r²SCAN gives Rb₁₇Gd₅O₁₆ (space group Cm) (remark: the magnetic order is undecided) a net spin moment of 0.2 μB per atom.

PBEsol gives GaIn₃N₄ (space group R3̄m) a density of 8.284 g/cc, an average nearest-neighbor distance of 2.258 Å, a unit cell dimension a of 3.215 Å, a unit-cell edge length c of 31.59 Å and a mean bond length between the In site and its 6 nearest neighbours of 2.307 Å.

r2SCAN+rVV10 gives LiBaLaCl₆ (space group P3) a V/N of 25 Å³ per atom.

PBEsol predicts that Zr3NbC4 (space group Pm-3m) has a bulk modulus of 257 GPa.

In experiments on TiO2 (anatase, I41/amd) at ambient pressure, the highest zone-centre phonon is 639 cm⁻¹ (powder, Raman). Buckingham (force field) gives anatase (TiO₂) (at 4.5 GPa) (remark: without LO-TO splitting) a top zone-centre optical mode of 858 cm⁻¹.

r²SCAN predicts that HgTiO₃ (space group R3̄) has a density of 7.96 g/cc, a decomposition energy (negative if stable) of 55 meV atom⁻¹ and a cohesive energy of the solid of 4.84 eV/atom.

In experiments on GeI2 (P-3m1), the band gap is 2.59 eV (optical measurement). HSE06 gives CdI2-type GeI₂ a calculated minimum direct energy gap of 2.61 eV.

r²SCAN gives MgPtSi (space group F-43m) a density of 7.89 g/cc, a cohesive energy of the solid of 4.66 eV/atom and a density of states at the Fermi energy of 0.427 per eV per atom.

r²SCAN predicts that LuInO₃ (space group Pnma) has a net spin moment of 0.0 μB per atom.

PBE gives a (100)-oriented BaIn₄ surface (space group I4/mmm) (7.4 Å film) an E_vac − EF of 3.9 eV.

r²SCAN gives CeOs5B4 (space group P2/m) a V/N of 12 Å³ per atom.

PBEsol+DMFT at 600 K with U = 3.2 eV, paramagnetic gives TlMoO3 (space group P4mm) (u: 3.2, double counting: following, kelvin: 600) a DMFT bandgap Eg in the PM phase of 0.0 eV, a mass enhancement m*/m from DFT+DMFT of 2.3, a DMFT electronic specific heat coefficient per formula unit of 14.1 mJ/(mol K²), a largest screened local moment along one axis from paramagnetic DMFT of 0.6 μ_B and a max. local √⟨m_z²⟩ (DMFT) of 1.61 μ_B.

r²SCAN gives OsSbAs (space group Pmn2₁) a V/N of 19 Å³ per atom.

HSE06 gives SrBr₂F (space group I4/mmm) a calculated band gap of 3.0 eV.

PBEsol predicts that NaAu₂ (space group Fd3̄m) has a room-temperature resistivity of 9 μΩ·cm.

r²SCAN gives TiMoN (space group I4₁md) a density of states within about 0.2 eV of the Fermi energy of 0.692 states/eV per atom, a Voigt–Reuss–Hill shear modulus of 101.6 GPa, a polycrystalline Young's modulus (Hill) of 265.3 GPa, a stiffness matrix element C11 of 438.6 GPa, a stiffness matrix element C12 of 202.1 GPa and a stiffness matrix element C13 of 149.7 GPa.